{"compound": "rhombohedral InAl3AsSb3", "space_group": "#160", "method": "CAM-B3LYP+SOC", "calculated minimum direct energy gap [eV]": 3.487}
{"compound": "monoclinic Zr4SnS10", "space_group": "#12", "method": "SCAN", "calculated minimum direct energy gap [eV]": 1.254}
{"compound": "triclinic InPS3Se", "space_group": "#1", "system": "under uniaxial strain of +3% in the [001] direction, other dimensions fixed", "method": "GGA-PBEsol", "calculated minimum direct energy gap [eV]": 2.129}
{"compound": "hexagonal silicon carbide", "space_group": "#187", "method": "HSE06", "calculated minimum direct energy gap [eV]": 2.814, "measured": "SiC (3C, F-43m): smallest direct gap 5.8 eV (X5v-X1c critical point transition, assigned with band calculation, reflectivity)"}
{"compound": "rhombohedral CsRbHCl", "space_group": "#160", "system": "biaxial ε∥ = +0.8%, (0001) plane", "method": "evGW0@r2SCAN", "calculated minimum direct energy gap [eV]": 6.434}
{"compound": "monoclinic Sn2PtS6", "space_group": "#12", "method": "HSE06+D3", "calculated minimum direct energy gap [eV]": 2.490}
{"compound": "monoclinic Mg2TaN3", "space_group": "#15", "system": "uniaxial strain ∥ [010]: -1.5%", "method": "r²SCAN", "calculated minimum direct energy gap [eV]": 2.706}
{"compound": "rhombohedral bismuth telluride", "space_group": "#167", "method": "LC-ωPBE", "calculated minimum direct energy gap [eV]": 4.905, "measured": "Bi2Te3 (R-3m): smallest direct gap 0.18 eV"}
{"compound": "trigonal Ge2Zn2SeTe3", "space_group": "#156", "method": "HSE12s", "calculated minimum direct energy gap [eV]": 0.489}
{"compound": "Sr4SnTe5", "space_group": "I4/mmm", "system": "+1.5% uniaxial strain along [001], other dimensions held", "method": "DD-RSH-CAM", "calculated minimum direct energy gap [eV]": 1.208}
{"compound": "LuGa2AlO6", "space_group": "R-3", "method": "DSH", "calculated minimum direct energy gap [eV]": 6.723}
{"compound": "monoclinic AlSb3S2Se4", "space_group": "#8", "method": "DD-r2SCANH+SOC", "calculated minimum direct energy gap [eV]": 2.307}
{"compound": "tetragonal MgZnSSe", "space_group": "#115", "system": "(001) plane strained biaxially by +3%, remaining dimensions unchanged", "method": "r2SCAN+D4", "calculated minimum direct energy gap [eV]": 2.529}
{"compound": "triclinic AlIn3P2AsSb", "space_group": "#1", "system": "under uniaxial strain of +2% in the [010] direction, other dimensions fixed", "method": "GGA-PBEsol", "calculated minimum direct energy gap [eV]": 0.343}
{"compound": "monoclinic C6H3F3", "space_group": "#15", "system": "under an applied pressure of 1 GPa", "method": "r2SCAN+D3(BJ)-ATM", "calculated minimum direct energy gap [eV]": 4.750}
{"compound": "monoclinic Cs2TiF4Cl2", "space_group": "#12", "system": "under an applied pressure of 2 GPa", "method": "HISS", "calculated minimum direct energy gap [eV]": 5.603}
{"compound": "triclinic C4H5N3O5", "space_group": "#2", "system": "biaxial ε∥ = -2.4%, (001) plane", "method": "DSH", "calculated minimum direct energy gap [eV]": 5.365}
{"compound": "monoclinic C6H16I2N2Pd", "space_group": "#15", "system": "under an applied pressure of 2 GPa", "method": "HSE06", "calculated minimum direct energy gap [eV]": 2.648, "mh* (harmonic average over directions) [m₀]": 1.575}
{"compound": "rhombohedral GaAl3BN5", "space_group": "#160", "method": "LDA", "calculated minimum direct energy gap [eV]": 3.490}
{"compound": "Cd5BeS3Te3", "space_group": "Cm", "system": "-1.2% biaxial strain in the (001) plane", "method": "r²SCAN", "calculated minimum direct energy gap [eV]": 1.194}
{"compound": "orthorhombic IrPTe", "space_group": "#31", "method": "HSE06", "calculated minimum direct energy gap [eV]": 1.868, "mh* (harmonic average over directions) [m₀]": 0.264}
{"compound": "rhombohedral Sc4In3N7", "space_group": "#166", "method": "HSE06", "calculated minimum direct energy gap [eV]": 2.029, "mh* (harmonic average over directions) [m₀]": 0.409}
{"compound": "monoclinic Ag2Ga2STe3", "space_group": "#5", "method": "mTASK", "calculated minimum direct energy gap [eV]": 1.423}
{"compound": "chalcopyrite CuBSe2", "system": "biaxial ε∥ = -4.5%, (001) plane", "method": "GLLB-SC", "calculated minimum direct energy gap [eV]": 3.072}
{"compound": "trigonal Ga6Al2Se5S3", "space_group": "#156", "system": "(0001) plane strained biaxially by +3%, remaining dimensions unchanged", "method": "LDA", "calculated minimum direct energy gap [eV]": 0.731}
{"compound": "PbGe7SeTe7", "space_group": "Cm", "system": "-1.5% uniaxial strain along [100]", "method": "GGA-PBEsol", "calculated minimum direct energy gap [eV]": 0.246}
{"compound": "ZrMoS4", "space_group": "Pm", "method": "GFN1-xTB (tight binding)", "remark": "doubtful: it relaxed to a cell whose proportions differ from the given one's by over 8%", "calculated minimum direct energy gap [eV]": 0.258}
{"compound": "Zn3CdO2S2", "space_group": "C2", "system": "+1% biaxial strain in the (001) plane", "method": "GW (G0W0@HSE06)", "calculated minimum direct energy gap [eV]": 2.556}
{"compound": "AlB4N5", "space_group": "I-4", "method": "DD-r2SCANH", "calculated minimum direct energy gap [eV]": 6.912}
{"compound": "LiGaSi2O6 clinopyroxene", "space_group": "#15", "system": "(001)-oriented surface, thickness t = 9.9 Å", "method": "HSE06", "calculated minimum direct energy gap [eV]": 4.046}
{"compound": "orthorhombic KNa2P", "space_group": "#59", "method": "SOGGA11-X", "calculated minimum direct energy gap [eV]": 2.288}
{"compound": "tetragonal barium zirconate", "space_group": "#140", "system": "biaxial ε∥ = +3%, (001) plane", "method": "DSH", "calculated minimum direct energy gap [eV]": 5.687, "measured": "unstrained BaZrO3 (cubic perovskite, Pm-3m): smallest direct gap 4.89 eV (UV-visible transmittance)"}